Reported measurements

composition	unit cell volume (experimental) [Å³]
Tl2O3 (avicennite, Ia-3, Z = 16, diffraction)	1172
ZrW2 (Fd-3m, Z = 8, diffraction)	440.7
TiN (Fm-3m, 8 atoms per cell, X-ray diffraction)	76.32
CeAg2Ge2 (I4/mmm, 10 atoms per cell, diffraction)	203
Rb2TiGe3O9 (P-3c1, 90 atoms per cell, diffraction)	1307
Mg24Lu5 (αMn type, I-43m, Z = 2)	1399
PuAl2 (Fd-3m, 24 atoms per cell, X-ray diffraction)	481.5
Fe7As6O24 (P-1, Z = 1, 293 K, diffraction)	447.8
Cu2WS4 (I-42m, Z = 2, powder XRD)	298.4
BaMg2Pd (Cmcm, Z = 4, single crystal, single-crystal X-ray diffraction)	432.2
NaCo2H3S2O8 (P-1, Z = 2, 293 K, diffraction)	361.2
CaB6 (Pm-3m, 7 atoms per cell, diffraction)	71.47
Cs2SnCl6 (Fm-3m, Z = 4, diffraction)	1115
BaTiO3 (rhombohedral, R3m, 15 atoms per cell, hexagonal axes)	192.6
Ga2Te3H6O12 (R3c, hexagonal axes, Z = 6, 295 K, diffraction)	1604
CeMnSbO (ZrCuSiAs type, tetragonal, P4/nmm, 8 atoms per cell, 300 K, X-ray diffraction)	168.3
NdTa3O9 (P21/m, Z = 2, diffraction)	332.7
NaCl (fcc, Fm-3m, 8 atoms per cell, 0 K, extrapolated from room temperature to static limit, zero-point motion removed)	173.7
CrPO4 (Cmcm, 24 atoms per cell)	245.4
TiSe (B8_1, P63/mmc, Z = 2)	69.59
GaBH20C6O (P-1, Z = 2, 190 K, diffraction)	544.4
C12H8F2IN (P-1, 48 atoms per cell, 173 K, diffraction)	559.9
CuTlSe2 (chalcopyrite, I-42d, Z = 4, 298 K, low-temperature form)	397.9
AlI3 (P21/c, 16 atoms per cell, diffraction)	658.7